Simulation summary

Bi3TeO9B (space group No. 173) by r²SCAN + SOC -> r2SCAN-calculated gap including spin-orbit effects 2.88 eV
Pt5Pa (space group No. 216) by r2SCAN -> calculated bandgap 0.00 eV
Hg2NaCs3F9 (space group No. 164) by r2SCAN -> calculated bandgap 0.00 eV
hexagonal CdTe, antisite cadmium on the tellurium sublattice, growth conditions most conducive to defect formation by r²SCAN+rVV10 with HSE06 band edges -> energy of defect formation with the Fermi level at the gap centre 2.08 eV
ordered YGa2Al0.5In0.5N4 (space group No. 38) by TASK -> calculated Eg (direct) 2.653 eV
(010)-oriented NaSi2N3 surface (space group No. 36) by r2SCAN -> E_surf 1.86 J/m^2
MnS2C2N2 (space group No. 12) by r²SCAN+rVV10 and HSE06 -> wavenumber of the most intense infrared band 2141 1/cm, integrated molar absorption coefficient of the strongest IR band 3232 km/mol, summed IR intensity ΣI_IR 3906 km/mol, max. polar LO freq. 2202 1/cm
La4N3S (space group R-3m) by r2SCAN -> 3p-projected electron count per S site in the occupied bands 4.6, EF-referenced center of mass of the occupied S 3p partial DOS -4.04 eV
Pd2Si (space group P-62m), +0.75% uniaxial strain along [11-20] by HSE06 -> average volume per atom 14.0 Å^3/atom; vs expt.: unstrained Pd2Si (P-62m): volume 13.94 Å³/atom (diffraction)
ZrHfAsTe (space group No. 160) by r²SCAN+rVV10 -> shear modulus of elasticity 53 GPa, Young's modulus 138 GPa
C (space group Fd-3m), Sn on C's site next to interstitial C by r2SCAN (remark: Sn_C–C_i(+1) may not be converged; Sn_C–C_i(0) may not be converged) -> E(+/0) - E_VBM 0.73 eV
1L-GeSe in contact with Al (111) by r²SCAN+rVV10 with HSE06 band edges (remark: this method failed a lab check: a barrier's change between two contacts, against spectra) -> Ec − EF at the interface 0.806 eV, EF − Ev at the interface 1.06 eV
TiCrTlCl6 (space group No. 15) by r²SCAN+U+rVV10 -> magnetization 0.24 T
YSr2S3 (space group No. 164), neutral yttrium vacancy, 24-atom simulation cell by r2SCAN -> average outward movement of the atoms coordinating the defect site 0.100 Å, maximum host-atom displacement 0.114 Å
SnHgAg2Se2Te2 (space group No. 42) by r2SCAN -> density of states N(E) averaged over approximately EF ± 0.4 eV 0.123 states/eV per atom
PbZrO3 (001) deposited on AlP (100) by r²SCAN+rVV10 -> work of separation 1.76 J/m^2, smallest cross-interface atomic separation 1.76 Å, interface dipole potential step ΔV -2.09 eV
crystalline ScVN2–a-ZrO2 interface, with 7 O/nm² at the interface by r2SCAN (remark: a learned potential made the glass; this method failed its lab check) -> effective work function (EWF) 3.862 eV
(001)-oriented Au6Pd5Cr surface (space group No. 71), 6.0 Å thick by PBEsol (remark: not the ground state) -> magnetic moment per atom 0.28 μB/atom
monoclinic RbH2PO4 (space group P21/m) by r2SCAN -> energy above the ground-state hull 12 meV/atom, cohesive energy of the solid 4.47 eV/atom, mass density 2.89 g/cc; vs expt.: RbH2PO4 (tetragonal, I-42d): density 2.8 g/cm³ (single crystal, 298 K)
MoKP2O7 (space group No. 14) by r²SCAN+U and HSE06 -> clamped-ion dielectric permittivity ε(∞) 2.70, ε0 − ε∞ 3.74, refractive index n 1.64, refractive index anisotropy (Δn) 0.037, normal-incidence reflectance below the band gap 0.059, αe 13.4 Å³ per formula unit
SrLi2GeS4 (space group No. 121), antisite lithium on the germanium sublattice by r²SCAN with HSE06 band edges -> E(-/3-) - E_VBM 2.24 eV, E_CBM - E(-/3-) 1.00 eV
CrTl2RbCl6 (space group No. 14) by r²SCAN+U+rVV10 -> rubidium electric field gradient (Vzz) 3.22 ×10²¹ V/m², Rb quadrupolar asymmetry parameter ηQ 0.64, magnitude of CQ(Rb) 10.4 MHz, highest NQR transition frequency for Rb 5.55 MHz, thallium electric field gradient (Vzz) 3.01 ×10²¹ V/m², Tl quadrupolar asymmetry parameter ηQ 0.29
Pu2NiKS4 (space group No. 63) by r2SCAN -> plasma frequency ωp 1.14 eV, root-mean-square Fermi velocity 1.88 ×10⁵ m/s, product of resistivity and mean free path 73.4 ×10⁻¹⁶ Ω m², min. plasma freq. 0.65 eV, largest intraband plasma frequency 1.48 eV, best-axis ρλ 44.3 ×10⁻¹⁶ Ω m²
diamond-cubic Ge (space group No. 227), silicon-vacancy complex by HSE06 (remark: another spin is within 0.1 eV) -> net spin magnetic moment ms at defect charge 0 0 μ_B, net spin magnetic moment ms at defect charge -1 1 μ_B, net spin magnetic moment ms at defect charge -2 2 μ_B